Simulation summary

When 3R-molybdenum diselenide (uniaxial strain ε = -2% along [112̄0]) is calculated with DFT (LDA), the volume per atom is 19.4 Å³ per atom.
Measurements on unstrained Ba2LaNbO6 (C2/m) find a volume of 16.10 Å³/atom (diffraction). When the barium lanthanum niobium oxide Ba₂LaNbO₆ in I4/m (uniaxial strain ε = +0.8% along [100]) is calculated with r²SCAN+rVV10, the volume per atom is 16.1 Å³ per atom.